When a randomly substituted solid solution of ZnSnSbAs (I-42d) is calculated with r2SCAN+rVV10, the volume is 27.9 Å³ per atom.

We ran MACE-MPA-0 (machine-learned potential) on KHO (Cmc21) and found that its volume is 14.6 Å³ per atom. Experiment gives KHO (P21/c) a volume of 14.04 Å³/atom (diffraction).

When Tm5Ni2In4 (Pbam) is calculated with r2SCAN meta-GGA, the volume is 22.2 Å³ per atom.

We ran PET-MAD-S 1.6+D3(BJ) (machine-learned potential) on Pb2Cd2SSe3 (Cm) and found that its volume is 24.9 Å³ per atom.

When Y5Bi4Te (I4/m) is calculated with r2SCAN+rVV10, the volume is 30.7 Å³ per atom.

When BaFeF6 (R-3m) is calculated with r2SCAN+U, the volume is 14.0 Å³ per atom.

When BaMgPdGe2 (I-4m2) is calculated with r2SCAN meta-GGA, the volume is 22.4 Å³ per atom.

When CaCd3Se2Te2 (P3m1) is calculated with DFT (PBEsol), the volume is 32.9 Å³ per atom.

We ran DFT-LDA on Zr6RuSi2 (P-62m) and found that its volume is 18.7 Å³ per atom.

When CaScIn6 (P4/mmm) is calculated with PET-OMat-S (machine-learned potential), the volume is 25.1 Å³ per atom.

We ran r2SCAN meta-GGA on SrCaGaGeN (P21/m) and found that its volume is 21.8 Å³ per atom.

We ran r2SCAN+rVV10 on Rb2Ge3Br8 (C2/m) and found that its volume is 34.9 Å³ per atom.